Calculated properties

orthorhombic Cu5ScO4 (copper scandium oxide) (space group Pbcn); r²SCAN; V/N: 12.0 Å³ per atom
monoclinic Rb2Tb2ZrS6 (rubidium terbium zirconium sulfide) (space group C2/m); r2SCAN+rVV10; V/N: 28.1 Å³ per atom
monoclinic Cd2Al2SiGeO8F2 (space group C2); HSE06; V/N: 11.0 Å³ per atom
tetragonal WCo3Al2 intermetallic (space group P4/mmm); HSE06; V/N: 11.5 Å³ per atom
InAlO3 (space group R3m); r2SCAN+rVV10; V/N: 10.8 Å³ per atom
Ti2Pt9Zn (space group P4/mmm); r²SCAN; V/N: 14.9 Å³ per atom
Nb2Cr3Co (space group R-3m); HSE06 (remark: doubtful: the cells may be in different spin or electronic states, so their differences needn't come from the stated change); V/N: 13.2 Å³ per atom
cubic La6Mg2ON (space group Fm-3m); r2SCAN+rVV10; V/N: 27.0 Å³ per atom
rhombohedral Rb2Na2Sn2Sb2BrCl (space group R3m); HSE06+D3; V/N: 31.4 Å³ per atom
orthorhombic CsPbBr3 (space group Pnma); RPBE; V/N: 45.2 Å³ per atom [expt.: volume 39.83 Å³/atom (diffraction)]
monoclinic LiHoO2 (lithium holmium oxide) (space group P2_1/c); r²SCAN; V/N: 12.7 Å³ per atom
BaAu2Sb2 (space group P21/m); r2SCAN+rVV10; V/N: 26.3 Å³ per atom
orthorhombic Hg2Mn2STe3 (space group Pmmm); r²SCAN; V/N: 25.3 Å³ per atom
tetragonal MgInAlTe4 (magnesium indium aluminum telluride) (space group I-4), +2% uniaxial strain along [100]; PET-OMat-S (machine-learned potential); V/N: 35.2 Å³ per atom
orthorhombic Cs4Au2BiP (cesium gold bismuth phosphide) (space group Amm2); r²SCAN; V/N: 40.1 Å³ per atom
Cu2CdSiS4 (space group Pmn21), at 2.5 GPa; PBEsol; V/N: 18.1 Å³ per atom [expt.: Cu2CdSiS4 (Pmn21) at ambient pressure: volume 19.24 Å³/atom (diffraction)]
Mn2FeGaN (space group C2/m); r²SCAN; V/N: 12.0 Å³ per atom
MgAg5Al2 (space group Immm); r²SCAN; V/N: 18.5 Å³ per atom
Ag4Cu3Al (space group I4/mmm); r²SCAN; V/N: 14.8 Å³ per atom
monoclinic scandium niobate (space group C2/m); LDA; V/N: 13.1 Å³ per atom
triclinic NiAl3O6 (nickel aluminum oxide) (space group P1); r2SCAN+U; V/N: 8.7 Å³ per atom
CsAuGa2S4 (space group P2/m); r2SCAN+rVV10; V/N: 29.6 Å³ per atom
tetragonal FeCo2PdNi4 intermetallic (space group P-4m2); r²SCAN; V/N: 11.4 Å³ per atom
orthorhombic Rb2CdO2 (rubidium cadmium oxide) (space group Pbcn); r²SCAN; V/N: 21.2 Å³ per atom
tetragonal Sc2Sn intermetallic (space group I4/mmm); PBEsol; V/N: 22.3 Å³ per atom
TiRh4ZnCdAl (space group P4/mmm), 3 + 3 superlattice; PET-MAD-S 1.6 (machine-learned potential); V/N: 14.4 Å³ per atom
monoclinic AuBO2 (space group P2_1/c); r²SCAN; V/N: 13.9 Å³ per atom
monoclinic Sc3PdGa3 intermetallic (space group C2/m); r²SCAN; V/N: 19.0 Å³ per atom
trigonal Ir2InO6 (iridium indium oxide) (space group P-31m); PBEsol (remark: doubtful); V/N: 11.6 Å³ per atom
Ti3CuPt2 (space group P4/mmm); HSE06; V/N: 14.9 Å³ per atom
orthorhombic Mn2O3F (space group Amm2); r2SCAN+U; V/N: 10.4 Å³ per atom
orthorhombic Fe2PtO6 (iron platinum oxide) (space group Pnnm); r2SCAN+U; V/N: 10.8 Å³ per atom